First ionization potential
- iridium: 8.97 eV
- platinum: 8.96 eV